tetragonal Ta₂AuBe₂ in P4/mbm, element: Au by PBEsol, harmonic -> ratio of upper to lower edge frequency of the lowest phonon band gap (PBEsol, 1 if no gap) 2.94, phonon zero-point energy (ZPE) with the PBEsol functional 54.8 meV per atom, S_vib (298 K, PBEsol) 130.0 J/(mol K), normalized first moment of the Au partial phonon DOS (PBEsol) 123 cm^-1, PBEsol ⟨F⟩ of Au 197 N/m, single-axis r.m.s. vibration amplitude of gold at 0 K calculated with the PBEsol functional 0.0275 Å
cubic CaF₂, pressurized to 4 GPa by PBE -> lowest Γ-point phonon frequency excluding acoustic modes (imaginary reported as negative) 263.9 cm^-1, directionally averaged linear coefficient of thermal expansion (CTE) at room temperature 15.66 ppm/°C, average Grüneisen parameter at room temperature 1.675, CP(T = 300 K) 66.72 J/(mol K), entropy at 298.15 K 67.50 J/(mol K); vs experimental value: CaF2 (Fm-3m) at ambient pressure: linear thermal expansion coefficient = 18.7 10⁻⁶/K; CaF2 (fluorite, Fm-3m) at ambient pressure: Grüneisen parameter = 1.679 (295.5 K), heat capacity = 66.9 J/(mol K) (single crystal, 296.5 K), standard entropy = 68.6 J/(mol K) (298.15 K)
3R-CuAlO₂, pressurized to 6 GPa by PET-OMAD-S (machine-learned potential) -> lowest Γ-point phonon frequency excluding acoustic modes (imaginary reported as negative) 138.2 cm^-1, directionally averaged linear coefficient of thermal expansion (CTE) at room temperature 5.674 ppm/°C, linear thermal expansion coefficient perpendicular to the c axis at room temperature 9.270 ppm/°C, c-axis coefficient of thermal expansion (CTE) at room temperature -1.518 ppm/°C, average Grüneisen parameter at room temperature 1.103, CP(T = 300 K) 70.00 J/(mol K); vs experimental value: CuAlO2 (delafossite, R-3m) at ambient pressure: linear thermal expansion coefficient = 4.1 10⁻⁶/K (along c, 298 to 1273 K)
orthorhombic NaAlF₄ in Pnma by a learned potential, harmonic, at constant volume, on a structure that the potential relaxed and DFT didn't -> lattice specific heat Cv at 298 K (harmonic phonons, ML potential) 118.2 J/(mol K)
LuZnSn in F-43m by PBEsol -> lowest Γ-point phonon frequency excluding acoustic modes (imaginary reported as negative) 132.0 cm^-1, directionally averaged linear coefficient of thermal expansion (CTE) at room temperature 19.57 ppm/°C, average Grüneisen parameter at room temperature 2.181, CP(T = 300 K) 76.44 J/(mol K), entropy at 298.15 K 129.30 J/(mol K)
cubic Ra₃BaI₈ in Pm3̄m by PBEsol, harmonic, at constant volume -> harmonic lattice specific heat at 298 K computed with the PBEsol functional 296 J/(mol K)
orthorhombic YGe₃ in Cmcm by PET-OMAD, quasi-harmonic to first order, at constant pressure (on a structure that the potential relaxed and DFT didn't) -> heat capacity at constant pressure at 300 K by a learned potential 98.8 J/(mol K)
cubic IrPd₃ in Pm3̄m by PET-OMAD-S (machine-learned potential) -> directionally averaged linear coefficient of thermal expansion (CTE) at room temperature 10.24 ppm/°C, average Grüneisen parameter at room temperature 2.520, CP(T = 300 K) 97.20 J/(mol K), entropy at 298.15 K 137.32 J/(mol K)
B1 NaH, pressurized to 6 GPa by PET-OMAD-S (machine-learned potential) -> directionally averaged linear coefficient of thermal expansion (CTE) at room temperature 24.75 ppm/°C, average Grüneisen parameter at room temperature 1.389, CP(T = 300 K) 31.98 J/(mol K), entropy at 298.15 K 32.42 J/(mol K); vs experimental value: NaH (Fm-3m) at ambient pressure: linear thermal expansion coefficient = 64 10⁻⁶/K (295 K, quoted from Handbook of Physical Quantities), heat capacity = 36.39 J/(mol K) (298 K), standard entropy = 40.02 J/(mol K) (298 K)
rock-salt NaBr by PBE -> directionally averaged linear coefficient of thermal expansion (CTE) at room temperature 44.03 ppm/°C, average Grüneisen parameter at room temperature 1.751, CP(T = 300 K) 52.14 J/(mol K), entropy at 298.15 K 88.94 J/(mol K); vs experimental value: linear thermal expansion coefficient = 41.9 10⁻⁶/K (295 K, compiled room-temperature measurements), Grüneisen parameter = 1.72 (NaCl structure, 298 K, thermal expansion data), heat capacity = 51.38 J/(mol K) (298 K), standard entropy = 20 cal/(mol K) (298 K)
O3-NaRhO₂ by PET-OMAD-S (machine-learned potential) -> lowest Γ-point phonon frequency excluding acoustic modes (imaginary reported as negative) 172.6 cm^-1, directionally averaged linear coefficient of thermal expansion (CTE) at room temperature 15.35 ppm/°C, average Grüneisen parameter at room temperature 1.790, CP(T = 300 K) 80.28 J/(mol K), entropy at 298.15 K 72.28 J/(mol K)
trigonal In₃NP₂ in P3m1 by PBEsol -> lowest Γ-point phonon frequency excluding acoustic modes (imaginary reported as negative) 44.95 cm^-1, directionally averaged linear coefficient of thermal expansion (CTE) at room temperature 4.945 ppm/°C, linear thermal expansion coefficient perpendicular to the c axis at room temperature 6.238 ppm/°C, c-axis coefficient of thermal expansion (CTE) at room temperature 2.359 ppm/°C, average Grüneisen parameter at room temperature 0.681, CP(T = 300 K) 132.72 J/(mol K)
orthorhombic KF₃ in Pnnm, temperature: 300 by self-consistent phonons (a learned potential corrected by PBEsol, on DFT's structure as the potential relaxed it when warm) -> vibrational entropy at room temperature (SCPH, PBEsol-corrected ML potential) 136.8 J/(mol K), dynamical stabilization temperature (SCPH, PBEsol-corrected potential) 0.0 K
orthorhombic BaCa₂Br₆ in Pbcn by a learned potential, harmonic, at constant volume, on a structure that the potential relaxed and DFT didn't -> lattice specific heat Cv at 298 K (harmonic phonons, ML potential) 217.8 J/(mol K)
tetragonal Al₃As₂Sb in I4̄m2 by PBEsol -> lowest Γ-point phonon frequency excluding acoustic modes (imaginary reported as negative) 67.17 cm^-1, directionally averaged linear coefficient of thermal expansion (CTE) at room temperature 4.019 ppm/°C, average Grüneisen parameter at room temperature 0.524, CP(T = 300 K) 134.46 J/(mol K), entropy at 298.15 K 178.26 J/(mol K)
w-AlN, pressurized to 20 GPa by PET-OMAD-S (machine-learned potential) -> entropy at 298.15 K 19.636 J/(mol K); vs experimental value: AlN (P63mc) at ambient pressure: standard entropy = 20.2 J/(mol K) (298.15 K, evaluated compilation)
hexagonal Hf₆RuSn₂ in P6̄2m, element: Sn by a learned potential, harmonic, on a structure that the potential relaxed and DFT didn't -> ω_upper/ω_lower of the lowest phonon gap (MLIP, 1 if none) 1, vibrational zero-point energy calculated with a machine learning force field 21.9 meV per atom, S_vib (298 K, MLIP) 371.7 J/(mol K), average vibrational frequency of Sn from a machine-learning potential 139 cm^-1, √⟨u²⟩ per Cartesian direction for Sn at T = 298 K (machine-learned force field) 0.078 Å
cubic Ta₃TiC₄ in Pm3̄m by PBEsol -> directionally averaged linear coefficient of thermal expansion (CTE) at room temperature 5.050 ppm/°C, average Grüneisen parameter at room temperature 1.778, CP(T = 300 K) 146.16 J/(mol K), entropy at 298.15 K 143.76 J/(mol K)
tetragonal NaInBi₂ in P4/mmm by PBEsol, quasi-harmonic to first order, at constant pressure -> PBEsol specific heat at constant pressure at room temperature 104.8 J/(mol K)
cubic NaLaS₂ in Fd3̄m by r2SCAN, quasi-harmonic to first order, at constant pressure, with the electrons' part, if any -> heat capacity at constant pressure at room temperature (r2SCAN) 96.8 J/(mol K)
cubic IrBe₂Zn in Fm3̄m, element: Zn by a learned potential, harmonic, on a structure that the potential relaxed and DFT didn't -> ω_upper/ω_lower of the lowest phonon gap (MLIP, 1 if none) 1.85, vibrational zero-point energy calculated with a machine learning force field 50.5 meV per atom, S_vib (298 K, MLIP) 103.2 J/(mol K), average vibrational frequency of Zn from a machine-learning potential 164 cm^-1, √⟨u²⟩ per Cartesian direction for Zn at T = 298 K (machine-learned force field) 0.081 Å
orthorhombic IrZn₂ in Cmcm, element: Zn by a learned potential, harmonic, on a structure that the potential relaxed and DFT didn't -> ω_upper/ω_lower of the lowest phonon gap (MLIP, 1 if none) 1, vibrational zero-point energy calculated with a machine learning force field 28.7 meV per atom, S_vib (298 K, MLIP) 104.7 J/(mol K), average vibrational frequency of Zn from a machine-learning potential 173 cm^-1, √⟨u²⟩ per Cartesian direction for Zn at T = 298 K (machine-learned force field) 0.078 Å
rock-salt ScSb by PBEsol -> directionally averaged linear coefficient of thermal expansion (CTE) at room temperature 11.02 ppm/°C, average Grüneisen parameter at room temperature 1.475, CP(T = 300 K) 48.38 J/(mol K), entropy at 298.15 K 71.26 J/(mol K)
tetragonal In₂PAs in P4̄m2 by PBEsol -> lowest Γ-point phonon frequency excluding acoustic modes (imaginary reported as negative) 55.48 cm^-1, directionally averaged linear coefficient of thermal expansion (CTE) at room temperature 4.639 ppm/°C, average Grüneisen parameter at room temperature 0.591, CP(T = 300 K) 93.12 J/(mol K), entropy at 298.15 K 143.00 J/(mol K)